* LaRh3B2 (P6/mmm): PBEsol with the coupling to phonons γ 12.26 mJ/(mol K²) [lab value: Sommerfeld coefficient = 11.82 mJ/(mol K²) (from the heat capacity, on a polycrystal)]